crystal  symmetry  theory  result  experiment
CrNi5  P4/mmm  r²SCAN  lattice constant a 2.455 Å; c 10.57 Å; D_calc 8.998 g/cm^3; mean distance to the closest neighbouring atom 2.451 Å  -
perovskite YTiO3  Pnma  r²SCAN  lattice constant a 5.708 Å; b 7.597 Å; c 5.305 Å  a = 5.69, b = 7.583, c = 5.318 Å (127 K, diffraction, on the paper's own axes)